DFT results

## TiTa2Si2 [P4/mbm], (100) surface, 6.6 Å film
PBEsol+DMFT results
electronic specific heat coefficient Cel/T: 12.205 mJ/(mol K²)

## orthorhombic Au3Pd3Mo2 [Pmmn]
PBEsol+DMFT results
electronic specific heat coefficient Cel/T: 50.392 mJ/(mol K²)

## CoCr3, film, in (001) orientation,, parent-cubic {110} orientation, thickness of about 8 Å, with replacement of the outermost cobalt by iron
PBEsol+DMFT results
electronic specific heat coefficient Cel/T: 38.596 mJ/(mol K²)

## orthorhombic Cu2AgO4 [Imma]
PBEsol+DMFT results
electronic specific heat coefficient Cel/T: 11.165 mJ/(mol K²)

## tetragonal NiZrGe2 [P4/nmm]
PBEsol+DMFT results
electronic specific heat coefficient Cel/T: 6.012 mJ/(mol K²)

## tetragonal NbAs [I41md], shear strain of +5.4% between the [100] and [001] directions
PBEsol+DMFT results
electronic specific heat coefficient Cel/T: 0.304 mJ/(mol K²)
measured: NbAs (I41md): Sommerfeld coefficient = 0.09 mJ/(mol K²) (below 7 K, by thermal relaxation calorimetry, on three single crystals together)

## cubic NiPdSb [F-43m], (110) face, 4.1 Å thick
PBEsol+DMFT results
electronic specific heat coefficient Cel/T: 5.382 mJ/(mol K²)

## epsilon-CoSi
PBEsol+DMFT results
electronic specific heat coefficient Cel/T: 0.998 mJ/(mol K²)
measured: Sommerfeld coefficient = 1 mJ/(mol K²) (at a low temperature, from the heat capacity, on a single crystal)

## monoclinic Ti2TaS2Se4 [Cm]
PBEsol+DMFT results
electronic specific heat coefficient Cel/T: 11.448 mJ/(mol K²)

## orthorhombic VTiSnN4 [Cmc21]
PBEsol+DMFT results
electronic specific heat coefficient Cel/T: 9.044 mJ/(mol K²)

## VW2N3 [R32]
PBEsol+DMFT results
electronic specific heat coefficient Cel/T: 9.252 mJ/(mol K²)

## monoclinic CrP2 [C2/m]
PBEsol+DMFT results
electronic specific heat coefficient Cel/T: 2.148 mJ/(mol K²)